{"formula": "tetragonal NbW8Cr", "sg": "#123", "xc": "r²SCAN", "calculated band gap [eV]": 0.00}
{"formula": "wurtzite GaAs", "sg": "P63mc", "xc": "HSE06", "calculated band gap [eV]": 0.93, "measured": "GaAs (zincblende, F-43m): band gap 1.42 eV (297 K, earlier measurement quoted from literature)"}
{"formula": "rhombohedral Ag2PtBr6", "sg": "#148", "xc": "HSE06", "calculated band gap [eV]": 2.06}
{"formula": "monoclinic bismuth orthotantalate", "sg": "#13", "xc": "HSE06", "calculated band gap [eV]": 3.95, "measured": "BiTaO4 (P-1): band gap 3.06 eV (powder, UV-vis diffuse reflectance)"}
{"formula": "tetragonal Li3AuS2", "sg": "#132", "xc": "HSE06", "calculated band gap [eV]": 2.66}
{"formula": "orthorhombic NaMn2FeO6", "sg": "#26", "xc": "HSE06", "calculated band gap [eV]": 2.68}
{"formula": "rock-salt TiC", "sg": "Fm-3m", "case": "+3.38% shear strain between [110] and [001]", "xc": "r²SCAN", "calculated band gap [eV]": 0.00}
{"formula": "monoclinic Rb3As7", "sg": "#8", "xc": "HSEsol", "calculated band gap [eV]": 2.30}
{"formula": "trigonal In2PSb(11-20) surface", "sg": "#156", "case": "6.7 Å thick layer", "xc": "HSE06+D3(BJ)", "calculated band gap [eV]": 1.30}
{"formula": "B2AsSb", "sg": "P-4m2", "case": "+1.2% biaxial strain in the (001) plane", "xc": "PBEsol", "calculated band gap [eV]": 0.67}
{"formula": "monoclinic magnesium chlorite", "sg": "#14", "xc": "HSE06", "calculated band gap [eV]": 4.50}
{"formula": "cubic Sr4Cl7F", "sg": "#215", "xc": "HSE06@PBE", "calculated band gap [eV]": 6.34}